Simulation summary

potassium amidosulfonate (KNH2SO3) [Pbcm], (100) face, top layer K, then N, from the bulk band edges
functional: HSE06
surface IP: 7.0 eV

FeAl2B2 [P4/mbm]
functional: r²SCAN
F_vib(50 K): 76 meV atom⁻¹
F_vib(100 K): 76 meV atom⁻¹
F_vib(200 K): 70 meV atom⁻¹
F_vib(298 K): 59 meV atom⁻¹
F_vib(600 K): -12 meV atom⁻¹
F_vib(1000 K): -159 meV atom⁻¹

La3Ru [Pnma]
functional: r²SCAN
compression modulus: 38 GPa

CsCeCr2O8 [C2/m]
functional: r2SCAN+U
formation energy: -2.3 eV atom⁻¹

Rh3(AsO4)(PO4)2 [Cmcm]
functional: r²SCAN
volumetric mass density: 5.40 g/cm3
formation energy with respect to competing phases: 22 meV atom⁻¹
cohesive energy Ec: 4.83 eV atom⁻¹

ScCoZn [Imma]
functional: r²SCAN
magnetic moment on the scandium atom: -0.19 μB
magnetic moment on the cobalt atom: 1.60 μB

Ga3Al3As2Sb4 [P3m1]
functional: PET-MAD-S 1.6 (machine-learned potential)
lowest Γ-point phonon frequency excluding acoustic modes (imaginary reported as negative): 32.04 1/cm

ZrNBr [R-3m], Se on Br's site
functional: HSE06
remark: further charges may be stable
acceptor ionization energy (0/1-): 0.57 eV
trap depth Ec − Et (0/1-): 1.79 eV

NbCrN [P4/nmm]
functional: r²SCAN
a: 3.007 angstrom
c-axis length: 7.365 angstrom
volumetric mass density: 7.922 g/cm3
mean NN distance: 2.076 angstrom
lab value: a = 3.029, c = 7.36 Å (powder X-ray diffraction)

Rb3Pb2Br3Cl4 [Imm2]
functional: r2SCAN+rVV10
hole effective mass along the a axis: 0.22 m_e
hole eff. mass (c direction): 0.49 m_e

V3Au [Cmmm]
functional: r²SCAN
real permittivity ε′ at 633 nm: -2.7
Im(ε) at 633 nm: 27

Ac3Al2MoO9 [P-3m1]
functional: r2SCAN+U
in-plane (ab) hole effective mass: 2.4 m_e

W3Mo [Immm]
functional: r²SCAN
electron-phonon resistivity at 300 K: 5 uOhm cm

(101)-oriented SrPt2Sb2 surface [P4/nmm], top layer a half-occupied layer of Sr, then a half-occupied layer of Sr and PtSb
functional: r²SCAN
work function: 2.9 eV

SrNi2In2 [I4/mmm]
functional: PBEsol
N(E) within ~0.2 eV of EF: 0.696 states/eV per atom
GH: 27.67 GPa
polycrystalline Young's modulus (Hill): 74.19 GPa
C11: 114.2 GPa
C12: 48.64 GPa
C13: 66.00 GPa

Ga2TeS2 [Cc], sulfur-site vacancy, on the 4a site, fractional coordinates 0.19, 0.09, 0.61
functional: r2SCAN+rVV10 with HSE06 band edges
unpaired-spin count for q = +2: 0.00
unpaired-spin count for q = 0: 0.00
unpaired-spin count for q = -1: 1
unpaired-spin count for q = -2: 0.00